Simulation summary

DFT (r2SCAN) gives La6Ni4RuAl3Sn (P-6m2) an energy above hull of 36 meV/atom, a cohesive energy of 4.70 eV/atom, a states at Fermi level of 0.87 per eV per atom, an unenhanced Sommerfeld coefficient of 30.7 mJ/(mol K²), a density of 6.67 g/cm³ and a formation energy with spin-orbit coupling of -0.529 eV/atom.

DFT (r2SCAN) gives Sc8CS3 (R-3m) an energy above hull of 49 meV/atom, a cohesive energy of 5.26 eV/atom, a states at Fermi level of 0.51 per eV per atom, an unenhanced Sommerfeld coefficient of 14.4 mJ/(mol K²) and a density of 3.24 g/cm³.

DFT (r2SCAN) gives YCo2Ga5 (Immm) an energy above hull of 70 meV/atom, a cohesive energy of 3.82 eV/atom, a states at Fermi level of 0.48 per eV per atom, an unenhanced Sommerfeld coefficient of 9.04 mJ/(mol K²) and a density of 7.22 g/cm³.

DFT (r2SCAN) predicts that chalcopyrite MgSiAs2 (I-42d) has a mean linear thermal expansion coefficient at 300 K of 4.379 10⁻⁶/K, a mean Grüneisen parameter at 300 K of 0.549, a heat capacity at constant pressure at 300 K of 88.72 J/(mol K) and an entropy at 298.15 K of 113.08 J/(mol K).

DFT (r2SCAN) gives Ti5Sn3O (P63/mcm) an energy above hull of 13 meV/atom, a cohesive energy of 4.93 eV/atom, a states at Fermi level of 0.61 per eV per atom, an unenhanced Sommerfeld coefficient of 12.96 mJ/(mol K²), a density of 6.78 g/cm³ and a formation energy with spin-orbit coupling of -0.921 eV/atom.

r²SCAN+rVV10 predicts that orthorhombic perovskite BaZrS3 has a vibrational entropy (50 K) of 22.5 J/(mol K), a vibrational entropy (100 K) of 62.5 J/(mol K), a vibrational entropy (200 K) of 127.5 J/(mol K), a vibrational entropy (298 K) of 172.0 J/(mol K), a vibrational entropy (600 K) of 256.0 J/(mol K) and a vibrational entropy (1000 K) of 319.0 J/(mol K). Experiment gives it a standard entropy of 173.4 J/(mol K) (powder, 298.15 K, low-temperature calorimetry).

DFT (r2SCAN) gives Hf3GeC2 (P63/mmc) an energy above hull of 0.0 meV/atom, a cohesive energy of 7.35 eV/atom, a states at Fermi level of 0.25 per eV per atom, an unenhanced Sommerfeld coefficient of 3.54 mJ/(mol K²), a density of 11.87 g/cm³ and a formation energy with spin-orbit coupling of -0.986 eV/atom.

r²SCAN+U gives Rb2NaMoF6 (Fm-3m) a vibrational entropy (50 K) of 40 J/(mol K), a vibrational entropy (100 K) of 115 J/(mol K), a vibrational entropy (200 K) of 235 J/(mol K), a vibrational entropy (298 K) of 319 J/(mol K), a vibrational entropy (600 K) of 483 J/(mol K) and a vibrational entropy (1000 K) of 608 J/(mol K).

DFT (r2SCAN) predicts that CaPdZn2Si (Imm2) has an energy above hull of 60 meV/atom, a cohesive energy of 3.26 eV/atom, a states at Fermi level of 0.46 per eV per atom, an unenhanced Sommerfeld coefficient of 5.40 mJ/(mol K²) and a density of 5.64 g/cm³.

DFT (r2SCAN) predicts that LaIr12B6 (R-3m) has an energy above hull of 55 meV/atom, a cohesive energy of 7.00 eV/atom, a states at Fermi level of 0.72 per eV per atom, an unenhanced Sommerfeld coefficient of 32.1 mJ/(mol K²), a density of 16.86 g/cm³ and a formation energy with spin-orbit coupling of -0.320 eV/atom.

r²SCAN+rVV10, harmonic, at constant volume predicts that Nb3Ge2 (P4/mbm) has a harmonic heat capacity at 298 K by r2SCAN of 115.5 J/(mol K).

r²SCAN+rVV10 gives Sc3Bi2Te (Fddd) an energy above hull of 20 meV/atom, a cohesive energy of 4.39 eV/atom, a states at Fermi level of 0.40 per eV per atom, an unenhanced Sommerfeld coefficient of 5.64 mJ/(mol K²), a density of 7.17 g/cm³ and a formation energy with spin-orbit coupling of -1.003 eV/atom.

DFT (r2SCAN) predicts that Mg4Pt15Zn (P4/mmm) has an energy above hull of 0.0 meV/atom, a cohesive energy of 5.25 eV/atom, a states at Fermi level of 0.93 per eV per atom, an unenhanced Sommerfeld coefficient of 44.0 mJ/(mol K²), a density of 17.01 g/cm³ and a formation energy with spin-orbit coupling of -0.545 eV/atom.

DFT (r2SCAN) gives Ba2Cu6As5 (I4/mmm) an energy above hull of 25 meV/atom, a cohesive energy of 3.69 eV/atom, a states at Fermi level of 0.43 per eV per atom, an unenhanced Sommerfeld coefficient of 13.1 mJ/(mol K²) and a density of 6.71 g/cm³.

DFT (r2SCAN) predicts that La2SiO4(CN2) (P21/c) has an isochoric heat capacity (50 K) of 33 J/(mol K), an isochoric heat capacity (100 K) of 83 J/(mol K), an isochoric heat capacity (200 K) of 142 J/(mol K), an isochoric heat capacity (298 K) of 174 J/(mol K), an isochoric heat capacity (600 K) of 217 J/(mol K) and an isochoric heat capacity (1000 K) of 235 J/(mol K).

DFT (r2SCAN) predicts that La6TeO12 (R-3) has a vibrational entropy (50 K) of 34 J/(mol K), a vibrational entropy (100 K) of 122 J/(mol K), a vibrational entropy (200 K) of 298 J/(mol K), a vibrational entropy (298 K) of 443 J/(mol K), a vibrational entropy (600 K) of 741 J/(mol K) and a vibrational entropy (1000 K) of 975 J/(mol K).